With PBEsol+DMFT, we obtain for Hf2Ti2CN2 (Imm2) an electronic heat capacity coefficient γ of 11.221 mJ/(mol K²). Calculations on SnAu3Sb3 (No. 2) with r2SCAN+rVV10 yield an energy above hull of 134 meV/atom, a cohesive energy of 3.27 eV/atom, a states at Fermi level of 0.39 per eV per atom, an unenhanced Sommerfeld coefficient of 6.37 mJ/(mol K²), a density of 10.01 g/cm³ and a formation energy with spin-orbit coupling of 0.054 eV/atom. With r²SCAN, we obtain for Mn4Sb3 (C2/m) an energy above hull of 36 meV/atom, a cohesive energy of 3.11 eV/atom, a states at Fermi level of 0.40 per eV per atom, an unenhanced Sommerfeld coefficient of 6.65 mJ/(mol K²), a density of 6.69 g/cm³ and a formation energy with spin-orbit coupling of -0.170 eV/atom. Calculations on a-Al0.68Si0.32O1.66 with r2SCAN+rVV10 (remark: a learned potential made the glass) yield a vibrational entropy at 300 K of 1.62 k_B per atom and a zero-point energy of 95.7 meV/atom. With r²SCAN, we obtain for Ir2Sc (No. 194) an energy above hull of 0.0 meV/atom, a cohesive energy of 6.94 eV/atom, a states at Fermi level of 0.34 per eV per atom, an unenhanced Sommerfeld coefficient of 2.40 mJ/(mol K²), a density of 14.39 g/cm³ and a formation energy with spin-orbit coupling of -0.857 eV/atom. Experiment gives Ir2Sc (Fd-3m) a formation enthalpy of -199 kJ/mol (by direct synthesis calorimetry). With r²SCAN, we obtain for PdP4 (No. 14) a cohesive energy of 3.78 eV/atom, a states at Fermi level of 0.47 per eV per atom, an unenhanced Sommerfeld coefficient of 5.60 mJ/(mol K²) and a density of 4.50 g/cm³. With r²SCAN, we obtain for Ti4Fe2Si5 (Ibam) an energy above hull of 44 meV/atom, a cohesive energy of 5.30 eV/atom, a states at Fermi level of 0.46 per eV per atom, an unenhanced Sommerfeld coefficient of 12.0 mJ/(mol K²) and a density of 4.90 g/cm³. With r²SCAN, we obtain for Ca4LaAu5 (P4/mmm) an energy above hull of 43 meV/atom, a cohesive energy of 3.76 eV/atom, a states at Fermi level of 0.68 per eV per atom, an unenhanced Sommerfeld coefficient of 15.9 mJ/(mol K²), a density of 8.82 g/cm³ and a formation energy with spin-orbit coupling of -0.830 eV/atom. Calculations on Ni4La2Si3P (No. 99) with r²SCAN yield an energy above hull of 67 meV/atom, a cohesive energy of 5.25 eV/atom, a states at Fermi level of 0.59 per eV per atom, an unenhanced Sommerfeld coefficient of 13.8 mJ/(mol K²) and a density of 6.51 g/cm³. With r2SCAN+rVV10, we obtain for a-La0.44Ta0.25Si0.21Hf0.1O1.905 (remark: a learned potential made the glass) a vibrational entropy at 300 K of 2.59 k_B per atom and a zero-point energy of 69.9 meV/atom. With r2SCAN+rVV10, we obtain for a-Ge6In20Sb21Se53 (remark: a learned potential made the glass) a vibrational entropy at 300 K of 5.26 k_B per atom and a zero-point energy of 22.4 meV/atom. Calculations on Ba2BiTe4 (C2/m) with r2SCAN+rVV10 yield an energy above hull of 97 meV/atom, a cohesive energy of 3.66 eV/atom, a states at Fermi level of 0.33 per eV per atom, an unenhanced Sommerfeld coefficient of 5.39 mJ/(mol K²), a density of 6.36 g/cm³ and a formation energy with spin-orbit coupling of -1.201 eV/atom. With PBEsol+DMFT, we obtain for InTiSc2O (No. 123) (in the Sc2TiAlO lattice) an electronic heat capacity coefficient γ of 15.095 mJ/(mol K²). With r2SCAN, harmonic, we obtain for Ti4LaSr3N8 (No. 35) a ratio of the lowest phonon gap's upper edge to its lower (1 if there is no gap) by r2SCAN of 1, a zero-point energy by r2SCAN of 61.8 meV per atom and a vibrational entropy at 298 K by r2SCAN of 341 J/(mol K). With r²SCAN, we obtain for Al2Pd2Ca (No. 129) an energy above hull of 29 meV/atom, a cohesive energy of 4.30 eV/atom, a states at Fermi level of 0.48 per eV per atom, an unenhanced Sommerfeld coefficient of 5.60 mJ/(mol K²) and a density of 5.40 g/cm³. Calculations on InNbTi6 (No. 200) with r²SCAN yield an energy above hull of 62 meV/atom, a cohesive energy of 4.65 eV/atom, a states at Fermi level of 1.09 per eV per atom, an unenhanced Sommerfeld coefficient of 20.56 mJ/(mol K²) and a density of 5.73 g/cm³. Calculations on Zr0.8Ti0.2 metallic glass with r²SCAN (remark: a learned potential made the glass) yield a states at Fermi level of 1.2 per eV per atom and a bare Sommerfeld coefficient of 3.5 ×10⁻⁴ k_B/K per atom. Calculations on CuNiTa (No. 187) with r²SCAN yield an energy above hull of 95 meV/atom, a cohesive energy of 5.60 eV/atom, a states at Fermi level of 0.66 per eV per atom, an unenhanced Sommerfeld coefficient of 4.68 mJ/(mol K²), a density of 12.8 g/cm³ and a formation energy with spin-orbit coupling of -0.094 eV/atom. Calculations on AuNiAgO4 (No. 74) with r2SCAN+U yield an isochoric heat capacity (50 K) of 30.1 J/(mol K), an isochoric heat capacity (100 K) of 64.4 J/(mol K), an isochoric heat capacity (200 K) of 116.2 J/(mol K), an isochoric heat capacity (298 K) of 142.1 J/(mol K), an isochoric heat capacity (600 K) of 165.2 J/(mol K) and an isochoric heat capacity (1000 K) of 170.8 J/(mol K). Calculations on MoCo2 (Cmcm) (at 15 GPa) with PBEsol+DMFT yield an electronic heat capacity coefficient γ of 9.429 mJ/(mol K²). With r2SCAN+U, we obtain for columbite Nb2CoO6 an isochoric heat capacity (50 K) of 18.9 J/(mol K), an isochoric heat capacity (100 K) of 64.8 J/(mol K), an isochoric heat capacity (200 K) of 133.2 J/(mol K), an isochoric heat capacity (298 K) of 169.2 J/(mol K), an isochoric heat capacity (600 K) of 207.0 J/(mol K) and an isochoric heat capacity (1000 K) of 217.8 J/(mol K). Calculations on Co16Zr6As7 (No. 225) with a learned potential, quasi-harmonic to first order, at constant pressure, without any electrons' part, on a structure that the potential relaxed and DFT didn't yield a heat capacity at constant pressure at 300 K by a learned potential of 682 J/(mol K). With r²SCAN, we obtain for Co9VNb2 (No. 123) an energy above hull of 52 meV/atom, a cohesive energy of 5.02 eV/atom, a states at Fermi level of 0.56 per eV per atom, an unenhanced Sommerfeld coefficient of 16.0 mJ/(mol K²) and a density of 9.19 g/cm³. Calculations on Cu4NiTa (No. 216) with PBEsol+DMFT yield an electronic heat capacity coefficient γ of 11.568 mJ/(mol K²). Calculations on InFe3Sr4O12 (No. 229) with r2SCAN+U yield an energy above hull of 39 meV/atom, a states at Fermi level of 0.09 per eV per atom, an unenhanced Sommerfeld coefficient of 4.2 mJ/(mol K²) and a density of 5.73 g/cm³. Calculations on PtInGa (P-62m) with r²SCAN yield an energy above hull of 121 meV/atom, a cohesive energy of 4.14 eV/atom, a states at Fermi level of 0.40 per eV per atom, an unenhanced Sommerfeld coefficient of 2.82 mJ/(mol K²), a density of 11.67 g/cm³ and a formation energy with spin-orbit coupling of -0.480 eV/atom. With r²SCAN, we obtain for CoGe2 (No. 225) a mean linear thermal expansion coefficient at 300 K of 12.86 10⁻⁶/K, a mean Grüneisen parameter at 300 K of 1.976, a heat capacity at constant pressure at 300 K of 72.84 J/(mol K) and an entropy at 298.15 K of 96.24 J/(mol K). With PBEsol+DMFT, we obtain for AuNb3 (No. 223) an electronic heat capacity coefficient γ of 20.568 mJ/(mol K²). Experimentally, AuNb3 (Pm-3n) has a Sommerfeld coefficient of 22.84 mJ/(mol K²) (A15). Calculations on Yb2AlGe3 (Pnma) with r²SCAN yield an energy above hull of 0.0 meV/atom, a cohesive energy of 3.86 eV/atom, a states at Fermi level of 0.73 per eV per atom, an unenhanced Sommerfeld coefficient of 10.32 mJ/(mol K²), a density of 7.65 g/cm³ and a formation energy with spin-orbit coupling of -0.656 eV/atom. Calculations on ZnPd5Sb (No. 123) with r²SCAN yield an energy above hull of 35 meV/atom, a cohesive energy of 3.92 eV/atom, a states at Fermi level of 0.31 per eV per atom, an unenhanced Sommerfeld coefficient of 5.11 mJ/(mol K²), a density of 10.36 g/cm³ and a formation energy with spin-orbit coupling of -0.409 eV/atom. With r2SCAN+rVV10, we obtain for a-Al0.5Nb0.35Ti0.15O1.925 (remark: a learned potential made the glass) a vibrational entropy at 300 K of 1.94 k_B per atom and a zero-point energy of 81.0 meV/atom. Calculations on Tm5S7 (No. 12) with r²SCAN yield an energy above hull of 5 meV/atom, a states at Fermi level of 0.11 per eV per atom, an unenhanced Sommerfeld coefficient of 3.1 mJ/(mol K²) and a density of 6.81 g/cm³.